r2SCAN+rVV10 with HSE06 band edges run on tetragonal SiSe2 [I-42d], P replacing Si (remark: further charges may be stable) finished: charge-state transition level (+/0) referenced to the VBM = 1.71 eV, charge-state transition level (+/0) under the CBM = 1.56 eV, charge-state transition level (0/-) referenced to the VBM = 1.85 eV, charge-state transition level (0/-) under the CBM = 1.42 eV, charge-state transition level (-/3-) referenced to the VBM = 3.23 eV, charge-state transition level (-/3-) under the CBM = 0.05 eV
DFT-r2SCAN run on monoclinic MnP4 [Cc] finished: rms displacement of P along one axis at 0 K = 4.2 pm, rms displacement of P along one axis at 300 K = 5.9 pm, rms displacement of Mn along one axis at 0 K = 3.4 pm, rms displacement of Mn along one axis at 300 K = 4.9 pm
HSE06+SOC run on rhombohedral WTaAgO6 [R3], free holes finished: Seebeck coefficient S at T = 300 K and doping concentration 1e+18 cm⁻³ = 759 uV/K, Seebeck coefficient S at T = 300 K and doping concentration 1e+19 cm⁻³ = 561 uV/K, Seebeck coefficient S at T = 300 K and doping concentration 1e+20 cm⁻³ = 363 uV/K, Seebeck coefficient S at T = 300 K and doping concentration 1e+21 cm⁻³ = 168 uV/K
DFT-r2SCAN run on cubic MnMo3 [Pm-3n] (remark: metallic, and in good metals electrons carry most of the heat) finished: bulk-to-shear modulus ratio = 2.03, P-wave velocity V_P = 6.25 km/s, transverse acoustic velocity = 3.41 km/s, mean acoustic wave velocity = 3.80 km/s, characteristic Debye temperature Θ = 459 K, minimal lattice thermal conductivity (k_min) = 1.2 W m-1 K-1
DFT-r2SCAN run on orthorhombic ReSrKH9 [Pnma] finished: Sr quadrupolar coupling constant C_Q (absolute value) = 26.7 MHz, highest nuclear quadrupole resonance frequency of strontium = 4.42 MHz, Re-site V_zz = 4.90 ×10²¹ V/m², EFG asymmetry (Re) = 0.83, Re quadrupolar coupling constant C_Q (absolute value) = 230 MHz, highest nuclear quadrupole resonance frequency of rhenium = 62.5 MHz
DFT-r2SCAN run on tetragonal Pd3NiY2Ge4 [P-4m2] finished: Pd–Ge nearest-neighbor distance = 2.44 Å, Ni–Ge nearest-neighbor distance = 2.45 Å, Y–Ge nearest-neighbor distance = 3.16 Å
DFT-r2SCAN run on (111)-oriented orthorhombic Ti2Zr3Si3 surface [Pnma] finished: surface energy σ = 1.92 J m-2
r2SCAN+rVV10 run on tetragonal Al2MgTe4 [P-42m] finished: calculated band gap = 2.01 eV
DFT-r2SCAN run on n = 3 Ruddlesden–Popper Ti3Sr4O10 finished: calculated band gap = 2.27 eV [measured: Ti3Sr4O10 (I4/mmm): band gap 3.39 eV (film, 49.3 nm, in the basal plane, ellipsometry and reflectivity)]
r2SCAN+U run on PbNp(PO4)2 [R-3] finished: μ_Np = 2.65 μB
DFT-r2SCAN run on monoclinic CuY6Se5 [C2/m] finished: Cu-site V_zz = 0.71 ×10²¹ V/m², EFG asymmetry (Cu) = 0.72, Cu quadrupolar coupling constant C_Q (absolute value) = 3.76 MHz, highest nuclear quadrupole resonance frequency of copper = 2.04 MHz
r2SCAN+rVV10 run on orthorhombic ZnRbSbTe3 [Cmcm] finished: average atomic basin volume of rubidium from Bader analysis = 29.1 Å^3, average atomic basin volume of zinc from Bader analysis = 16.5 Å^3, average atomic basin volume of antimony from Bader analysis = 24.2 Å^3, average atomic basin volume of tellurium from Bader analysis = 43.5 Å^3
DFT-r2SCAN run on trigonal Sn3Ba9N2 [P-3m1] finished: solar absorptance α_s (opaque) = 60 %, daylight transmittance of a 10 nm film = 31 %, width of the hyperbolic frequency range = 0.00 eV, mean imaginary dielectric constant ε₂ due to interband transitions at wavelengths of 800 to 2500 nm = 10
DFT-r2SCAN run on rhombohedral RuPdF6 [R-3], (0001) plane strained biaxially by -1% finished: lowest q = 0 optical phonon frequency ν_opt (minus sign if imaginary) = -849.8 1/cm
perturbation theory (r2SCAN) run on double perovskite InBa2SbO6 finished: ion-clamped dielectric constant passed to AMSET = 4.3
DFT-r2SCAN run on cubic CoNaK2N6O12 [Fm-3], neutral Co on the N site, 44 atoms per supercell finished: total magnetization of the cell = 2 μB, maximum spin magnetic moment on a single atom = 1.474 μB